AlFeGa (space group I4mm, #107) / r2SCAN (remark: With all its spins parallel, the crystal lies 140 meV per spin above this order in r2SCAN, which is far less than in the model. So its spins don't follow the model, and none of these values can be relied on) / θCW -1850 K
Ge2LaRh (space group Cmcm, #63), (001) slab, 4.3 Å thin film / vdW-DF2 / calculated energy gap 0.00 eV
Au10Mg (space group C2/m, #12) / r2SCAN / avg. Bader vol. (Mg) 5.5 Å3 / avg. Bader vol. (Au) 18.6 Å3
Br7CaNa5 (space group Cmcm, #63) / r2SCAN+rVV10 / V/N 26.5 Å^3/atom
C14H10N4 (space group P-1, #2) / r2SCAN+D3(BJ) / V/N 9.4 Å^3/atom [measured: volume 9.92 Å³/atom (296 K, diffraction)]
FLuS (space group R-3m, #166) / r2SCAN / vibrational Helmholtz free energy at 50 K 40 meV per atom / vibrational Helmholtz free energy at 100 K 37 meV per atom / vibrational Helmholtz free energy at 200 K 21 meV per atom / vibrational Helmholtz free energy at 298 K -4 meV per atom / vibrational Helmholtz free energy at 600 K -124 meV per atom / vibrational Helmholtz free energy at 1000 K -341 meV per atom
Cu15Lu16O48V (space group P1, #1) / r2SCAN+U / density 8.71 g/cc / energy relative to competing phases 81 meV per atom / DOS at the Fermi level 0.06 per eV per atom
CuRhSn4 (space group I4_1/amd, #141) / r2SCAN / 4d-projected electron count per Rh site in the occupied bands 8.5 / normalized first moment of the occupied Rh 4d projected density of states about EF -2.77 eV / 3d-projected electron count per Cu site in the occupied bands 9.7 / normalized first moment of the occupied Cu 3d projected density of states about EF -3.78 eV / 5s-projected electron count per Sn site in the occupied bands 1.5 / normalized first moment of the occupied Sn 5s projected density of states about EF -7.56 eV
Bi2ClO4Pr (space group P4/mmm, #123) / r2SCAN / V/N 17.7 Å^3/atom [measured: volume 17.28 Å³/atom (diffraction)]
AlO6SbSn (space group P-31c, #163), point defect Nb_Sn / DD-RSH-CAM (remark: further charges may be stable) / trap level Et − Ev (1+/0) 3.99 eV
Co2MnSn(110) (Fm-3m) on a La(110) (Fm-3m) substrate, fit 3 / r2SCAN+rVV10 / work of separation per unit area 2.56 J m-2 / shortest interfacial contact distance 2.54 Å / ΔΦ (Co2MnSn relative to La) 1.57 eV
SrBi6V4O20 (space group P-1), electrons / r2SCAN+SOC (remark: The electrons are so heavy that they may hop rather than move in bands, which the calculation assumes) / thermopower at 600 K for a doping level of 1e+18 cm⁻³ -733 μV/K / thermopower at 600 K for a doping level of 1e+19 cm⁻³ -534 μV/K / thermopower at 600 K for a doping level of 1e+20 cm⁻³ -336 μV/K / thermopower at 600 K for a doping level of 1e+21 cm⁻³ -132 μV/K